r2SCAN+SOC gives C13H9Cl2N5 (space group P-1, No. 2) a valence-band spin splitting of 0.00 meV, an α (VB spin splitting) of 0.00 eV Å, a SOC-induced conduction-band spin splitting of 0.00 meV and a SOC-induced spin-splitting parameter α (conduction band) of 0.00 eV Å.
DFT-r2SCAN gives Al2Ir2CoMnTi2 (space group P-4m2, No. 115) (remark: metallic, and in good metals electrons carry most of the heat) a K/G of 1.99, a speed of longitudinal sound waves of 5.45 km s⁻¹, a sound velocity vT (shear mode) of 2.99 km s⁻¹, a vm of 3.33 km s⁻¹, a characteristic Debye temperature Θ of 413 K and a lower limit of lattice thermal conductivity of 1.1 W m-1 K-1.
DFT-r2SCAN predicts that AlInLa (space group Pnma, No. 62) has a Drude plasma energy ħΩ_p of 2.68 eV, an rms band velocity at the Fermi level of 3.93 ×10⁵ m/s, a λ × ρ0 of 28.4 ×10⁻¹⁶ Ω m², a smallest principal plasma frequency of 2.63 eV, a ħω_p (max) of 2.76 eV and a ρ × λ (best axis) of 27.2 ×10⁻¹⁶ Ω m².
r2SCAN+rVV10 gives Fd-3m C(110) on P21/c La2SiO5(100) a shortest distance across the interface of 1.45 Å.
DFT-r2SCAN predicts that Pt2PdIrBa8 (space group Cmmm, No. 65) has an ε″ (interband, 0.5 eV) of 17, an ε″ (interband, 0.75 eV) of 23, an ε″ (interband, 1 eV) of 20, an ε″ (interband, 1.25 eV) of 17, an ε″ (interband, 1.5 eV) of 16 and an ε″ (interband, 2 eV) of 8.2.
r2SCAN+rVV10 gives PuLiBr6 (space group C2/m, No. 12) an effective density of states in the valence band at room temperature of 3e+20 per cm³ and a ΔE to next VB (same spin) of 0.01 eV.
DFT-r2SCAN predicts that AgPt2Ba6 (space group R3, No. 146) has an E_f of -0.5 eV atom⁻¹.
DFT-r2SCAN gives Ga8Cu3Pt2 (space group Cmmm, No. 65) a Drude plasma energy ħΩ_p of 6.17 eV, an rms band velocity at the Fermi level of 8.87 ×10⁵ m/s, a λ × ρ0 of 12.2 ×10⁻¹⁶ Ω m², a smallest principal plasma frequency of 5.47 eV, a ħω_p (max) of 6.80 eV and a ρ × λ (best axis) of 10.2 ×10⁻¹⁶ Ω m².
r2SCAN with HSE06 band edges predicts that a Zr atom occupying an Y lattice site (ZrY) in CuY3SiS7 (space group P63, No. 173) (remark: further charges may be stable) has a zero-phonon line for hole capture in charge state 0 of 1.98 eV, a relaxation energy E_rel (hole capture, initial charge 0) of 0.32 eV, a mean energy of the phonons coupled to hole capture by a centre of charge 0 of 31 meV, a lower bound to the Huang-Rhys S factor for hole capture at a centre in charge state 0 of 10.3, a classical barrier for nonradiative hole capture in charge state 0 of 2.17 eV and a photoluminescence peak energy for radiative recombination of a valence-band hole with the defect in charge state 0 of 1.66 eV.
DFT-r2SCAN predicts that Rh2Hf (space group Pnma, No. 62) has an ε″ (interband, 3 eV) of 18 and an ε″ (interband, 5 eV) of 15.
PBEsol+DMFT gives VRu (space group P4/nmm) a highest long-lived on-site d-electron moment in the paramagnetic (PM) phase of 0.115 Bohr magnetons, a max. d-shell μ_inst of 1.806 Bohr magnetons and a quasiparticle mass enhancement of 1.199.
r2SCAN with HSE06's shift gives amorphous As34In9Se57 (remark: a learned potential made the glass; this method failed a lab check: Tauc gap, between like materials) a calculated Tauc bandgap Eg of 1.518 eV.
r2SCAN+SOC gives NiRh2Si (space group Fm-3m, No. 225) an orbital magnetic moment of nickel with spins along [1 1 −1] of 0.074 Bohr magnetons and an orbital magnetic moment of nickel with spins along [1 −1 0] of 0.057 Bohr magnetons.
r2SCAN shifted to the HSE06 gap predicts that RhCu3K2F12 (space group C2, No. 5) has a photon energy at which the direct absorption coefficient reaches 10 μm⁻¹ of 1.64 eV and a limiting efficiency of a 0.5-micrometre-thick solar cell based on the direct absorption spectrum of 27.5 %.
DFT-r2SCAN gives CaUO4 (space group R-3m, No. 166) (remark: doubtful: two programs disagree under PBEsol) a c-axis lattice parameter of 17.62 Å. When it is measured, a = 3.878, c = 17.564 Å.
DFT-PBEsol gives a Bi atom occupying a Te lattice site (BiTe) in ScRbTe2 (space group R-3m, No. 166) (1 in 14) (remark: doubtful: the k-mesh, or the interpolation on it, may be too coarse) a substitution energy E_sub of 2.1 eV.
DFT-r2SCAN gives AlGa2InAs4 (space group Pmm2, No. 25) (+2.4% biaxial strain in the (100) plane, other dimensions held) a softest optical mode frequency at q = 0 (negative if unstable) of 58.33 cm⁻¹.
DFT-r2SCAN gives SnGaZn (space group Fmmm, No. 69) a density ρ of 6.843 g/cm3, a mean distance to the closest neighbouring atom of 2.804 Å, an a-axis length of 5.120 Å, a unit cell dimension b of 9.459 Å, a c-axis lattice parameter of 10.17 Å and a ⟨dNN⟩ (Zn site, 10-fold coordination) of 2.853 Å.
DFT-r2SCAN gives NbZrB3 (space group Cmcm, No. 63) an ε″ (interband, 0.5 eV) of 53, an ε″ (interband, 0.75 eV) of 41, an ε″ (interband, 1 eV) of 32, an ε″ (interband, 1.25 eV) of 28, an ε″ (interband, 1.5 eV) of 25 and an ε″ (interband, 2 eV) of 21.
DFT-r2SCAN predicts that YbAuAl (space group Pnma) has an ε″ (interband, 3 eV) of 10 and an ε″ (interband, 5 eV) of 5.1.
r2SCAN+U gives NiBiSbO6 (space group P42nm, No. 102) an absolute value of eQV_zz/h at the nickel nucleus of 5.02 MHz, a highest ν_NQR(Ni) of 2.53 MHz, an EFG Vzz (Sb) of -5.95 ×10²¹ V/m², an antimony electric field gradient (EFG) asymmetry parameter of 0.26, an absolute value of eQV_zz/h at the antimony nucleus of 78.1 MHz and a highest ν_NQR(Sb) of 23.1 MHz.
DFT-HSE06 predicts that an Al–Ga defect pair (AlIn–GaIn) in cubic indium oxide has a binding energy of the complex (Fermi level at the host's own trapped hole's level, positive if bound) of -0.02 eV, a binding energy of the complex (Fermi energy at mid-gap, positive if bound) of -0.14 eV, a binding energy of the complex (Fermi energy at the conduction band edge, positive if bound) of -0.14 eV and a binding energy of the complex (neutral defects, positive if bound) of -0.14 eV.
DFT-r2SCAN gives Ca2SrBaO4 (space group P4/mmm, No. 123) a density ρ of 4.543 g/cm3, a mean distance to the closest neighbouring atom of 2.562 Å, an a-axis length of 5.132 Å, a c-axis lattice parameter of 5.123 Å, a mean nearest-neighbour (NN) distance of strontium for a coordination number of 6 of 2.564 Å and a mean nearest-neighbour (NN) distance of calcium for a coordination number of 6 of 2.564 Å.
DFT-r2SCAN predicts that Ga3Mn6V (space group P21/m, No. 11) has a resistivity × MFP, worst axis of 38.0 ×10⁻¹⁶ Ω m² and a degree of transport spin polarisation of 68 %.